At the PBEsol level, TlGaSe2 (space group I4/mcm) shows an elastic constant C44 of 14.86 GPa, a highest zone-centre vibration of the computed cell of 267.4 cm⁻¹, a Poisson's ratio (Hill average) of 0.287, a longitudinal speed of sound in a polycrystal of 2.778 km/s, a transverse speed of sound in a polycrystal of 1.518 km/s and an elastic Debye temperature of 171.7 K. According to G0W0@HSE06, AgBiTe2 (space group R-3m) (start: HSE06) has a least direct gap by G0W0 from HSE06 of 1.40 eV and an excess of the least direct gap over the band gap by G0W0 from HSE06 of 1.11 eV. When AgBiTe2 (rocksalt (B1), Fm-3m) is measured, the band gap is 0.3 eV. According to LDA, a (0001)-oriented trigonal Te surface (space group P3121) (11.9 Å thin film) has a surface ionization energy of 5.36 eV. Experimentally, Te (P3121) has a surface ionisation energy of 4.9 eV (photoemission threshold). According to r²SCAN, ScHfIr6B2 (space group P4/mmm) has a density of 16.50 g/cm³, an energy above competing phases of 135 meV/atom, a cohesive energy of 7.24 eV/atom and a states at Fermi level of 0.41 per eV per atom. According to r²SCAN, Cu3GaS4 (space group I-42m) has a width of the clear window above the lowest plasmon of 0.41 eV, a width of the hyperbolic range of photon energy of 0.00 eV, a chroma C* of 16, a lightness L* of 30, a redness a* of 14 and a yellowness b* of -9. According to PBEsol, rock-salt ScP (space group Fm-3m) has a volume of 18.1 Å³ per atom. As measured, it has a volume of 18.74 Å³/atom (diffraction). According to r²SCAN, Li5Cu10Al2Si3 (space group C2/m) has a density of 5.64 g/cm³, an energy above competing phases of 26 meV/atom, a cohesive energy of 3.61 eV/atom and a states at Fermi level of 0.24 per eV per atom. At the r²SCAN level, MnPdGe (space group P4/nmm) shows a largest atomic moment of 3.76 μB, a magnetisation of 0.87 T, a size of the spin polarisation at Fermi level of 23 % and a lead of parallel spins over the best other order of 7 meV per magnetic atom. When MnPdGe (P-62m) is measured, the net moment is 1.17 μB/atom (at 6 K).